Cd₃Rb₄F₁₀ (I4/mmm) was studied in HSE06, where its theoretical min. direct gap equals 6.71 eV and its theoretical fundamental gap including spin–orbit effects equals 5.43 eV.
Cs₂PoS₂ (Cmc2₁) was studied in r2SCAN+rVV10, where its splitting of the top two valence bands equals 0.18 eV.
Pt2CoNiCu2Al4 (Cm) was studied in HSE06, where its electronic density of states near the Fermi level (within about 0.4 eV) equals 0.399 states/eV per atom and its formation energy referenced to the P3m1 phases of PtNiCuAl₂ and PtCoCuAl₂ equals -0.924 meV per atom.
Au₃AgCa₈ (P422) was studied in AM05, where its volume per atom equals 29 Å³ per atom.
Fe₃Mg₄Yb₄H₂₂ (P-43m) was studied in r2SCAN + spin-orbit coupling (remark: The undoped crystal's own electrons and holes change the coefficient by 10 μV/K or more up to 10²¹ per cm³ at 300 K, up to 10²¹ at 600 K and up to 10²¹ at 900 K, and the second set's often at heavier doping and lower temperature too. Those values, of which some even have their sign reversed, hang on the gap, and on giving electrons and holes the same relaxation time. r2SCAN can close a real gap. HSE06 gives these bands a gap of 1.35 eV; The holes are so heavy that they may hop rather than move in bands, which the calculation assumes), where its ratio of electrical conductivity to relaxation time at room temperature without doping equals 16 ×10¹⁸ per Ω m s, its ratio of electrical conductivity to relaxation time at 600 K without doping equals 38 ×10¹⁸ per Ω m s and its ratio of electrical conductivity to relaxation time at 900 K without doping equals 60 ×10¹⁸ per Ω m s.
InHgPSe (R3m) was studied in r2SCAN+rVV10 shifted to the HSE06 gap, where its n(0) equals 3.16, its high-frequency relative permittivity equals 9.97, its refractive index at a wavelength of 589 nm equals 3.34, its birefringence Δn at long wavelengths equals 0.088, its Δn(589 nm) equals 0.192 and its E_onset (direct absorption, α = 1/μm) equals 0.69 eV.
Within SevenNet-l3i5 (machine-learned potential), Al₂Mo₂Ti (P4/mbm) (remark: doubtful: it relaxed to a cell whose proportions differ from the given one's by over 8%) is found to have a volume per atom of 15 Å³ per atom.
V₂TlCl₈ (C2/m) was studied in r2SCAN+U+rVV10, where its NN V–Cl separation equals 2.18 Å and its NN Tl–Cl separation equals 3.21 Å.
Within r2SCAN+rVV10, C₃H₉N₃O₂ (P2₁2₁2₁) is found to have an average electron effective mass of 4.60 m0.
Experiment gives MnS (Fm-3m) an electronic permittivity of 6.8 (powder, analysis of reststrahlen reflectance) and a refractive index of 2.7 (alabandite, at 671 nm). rock-salt MnS was studied in r2SCAN and HSE06, where its high-frequency relative permittivity equals 7.02, its ionic contribution to the dielectric constant equals 15.5, its refractive index equals 2.65, its birefringence equals 0.000, its electronic zero-frequency reflectivity R(0) equals 0.204 and its electronic polarizability equals 5.50 Å³ per formula unit.
In the lab, Zr5Si3 (P63/mcm) shows a formation enthalpy of -137.6 kcal/mol (298 K). Within r2SCAN, Zr₅Si₃ (I4/mcm) is found to have a formation energy from the elements of -0.8 eV per atom.
In experiments on Cu2V2O7 (C2/c), the linear thermal expansion coefficient is -3.7 10⁻⁶/K (295 to 723 K, high-temperature X-ray diffraction). beta-Cu2V2O7 (C2/c) was studied in r2SCAN, where its mean coefficient of linear thermal expansion at 200 K equals 1.7 ×10⁻⁶ K⁻¹, its mean coefficient of linear thermal expansion at room temperature equals 2.5 ×10⁻⁶ K⁻¹, its mean coefficient of linear thermal expansion at 400 K equals 3.0 ×10⁻⁶ K⁻¹, its mean coefficient of linear thermal expansion at 500 K equals 3.3 ×10⁻⁶ K⁻¹, its mean coefficient of linear thermal expansion at 700 K equals 3.6 ×10⁻⁶ K⁻¹ and its mean coefficient of linear thermal expansion at 1000 K equals 3.8 ×10⁻⁶ K⁻¹.